{"formula": "Föppl-structure lithium peroxide", "xc": "PET-OMat-S+D3(BJ) (machine-learned potential)", "volume per atom [Å3/atom]": 7.8, "measured": "volume 8.37 Å³/atom (diffraction)"}
{"formula": "AuPtCa2N", "sg": "P4/mmm", "xc": "OFR2", "volume per atom [Å3/atom]": 18.9}
{"formula": "Pt3HfS8", "sg": "P-3m1", "case": "-3% isotropic strain within the (0001) plane", "xc": "r²SCAN+D3(BJ)", "volume per atom [Å3/atom]": 19.2}
{"formula": "CsMnBr3", "sg": "R-3m", "xc": "r²SCAN+U+rVV10", "volume per atom [Å3/atom]": 31.9, "measured": "CsMnBr3 (P63/mmc): volume 32.76 Å³/atom (diffraction)"}
{"formula": "Cr2InSe4", "sg": "Fd-3m", "xc": "DFT (r2SCAN)", "volume per atom [Å3/atom]": 23.3}
{"formula": "ordered Cs0.2K0.8H", "sg": "C2/m", "case": "-1% isotropic strain within the (001) plane", "xc": "DFT (LDA)", "volume per atom [Å3/atom]": 21.8}
{"formula": "C14H14N4O4", "sg": "P-1", "xc": "PET-OMAD-S+D3(BJ) (machine-learned potential)", "volume per atom [Å3/atom]": 8.9, "measured": "volume 9.93 Å³/atom (298 K, diffraction)"}
{"formula": "Sn2MnZnO6", "sg": "R3", "xc": "r²SCAN+U", "volume per atom [Å3/atom]": 11.8}
{"formula": "MgCdHg2Se4", "sg": "Pm", "xc": "PET-MAD-S 1.6 (machine-learned potential)", "volume per atom [Å3/atom]": 28.7}
{"formula": "BiLa3O7", "sg": "Cmcm", "xc": "DFT (r2SCAN)", "volume per atom [Å3/atom]": 16.0}
{"formula": "Ga4IrNiSr2", "sg": "Amm2", "xc": "DFT (r2SCAN)", "volume per atom [Å3/atom]": 20.8}
{"formula": "tellurobismuthite (bismuth(III) telluride)", "case": "-3.6% uniaxial deformation along [1-100]", "xc": "vdW-DF-C09", "volume per atom [Å3/atom]": 34.1, "measured": "unstrained Bi2Te3 (R-3m): volume 33.87 Å³/atom (diffraction)"}
{"formula": "Sb2SeS2", "sg": "Pnma", "xc": "r²SCAN+rVV10", "volume per atom [Å3/atom]": 28.1}
{"formula": "Hf4CN", "sg": "I-4m2", "xc": "DFT (PBEsol)", "volume per atom [Å3/atom]": 15.7}
{"formula": "In5CoSm", "sg": "P4/mmm", "xc": "DFT (r2SCAN)", "volume per atom [Å3/atom]": 22.4}
{"formula": "Ru2Co4MnB5", "sg": "P-3m1", "xc": "DFT (r2SCAN)", "volume per atom [Å3/atom]": 9.8}
{"formula": "AgLu4LaS8", "sg": "R3m", "xc": "PET-OMat-S (machine-learned potential)", "volume per atom [Å3/atom]": 25.6}
{"formula": "ordered Cd0.25Hg0.5Zn0.25Te", "sg": "P-4m2", "xc": "HISS+SOC", "volume per atom [Å3/atom]": 32.9}
{"formula": "La6Ge2AsTe3", "sg": "C2/m", "xc": "r²SCAN+rVV10", "volume per atom [Å3/atom]": 32.2}
{"formula": "Cu3Ti5", "sg": "P4/mmm", "xc": "DFT (PBEsol)", "volume per atom [Å3/atom]": 14.6}
{"formula": "YNbO4", "sg": "I41/amd", "xc": "MACE-MPA-0 (machine-learned potential)", "volume per atom [Å3/atom]": 15.2, "measured": "YNbO4 (C2/c): volume 12.22 Å³/atom (diffraction)"}
{"formula": "InZn3Zr4", "sg": "P4/mmm", "xc": "DFT (r2SCAN)", "volume per atom [Å3/atom]": 19.3}
{"formula": "VNaP2S6", "sg": "Fdd2", "xc": "DFT (r2SCAN)", "volume per atom [Å3/atom]": 23.9}
{"formula": "BaHfV2O8", "sg": "P-3m1", "case": "-1% biaxial strain in the (10-10) plane", "xc": "BEEF-vdW", "volume per atom [Å3/atom]": 17.0}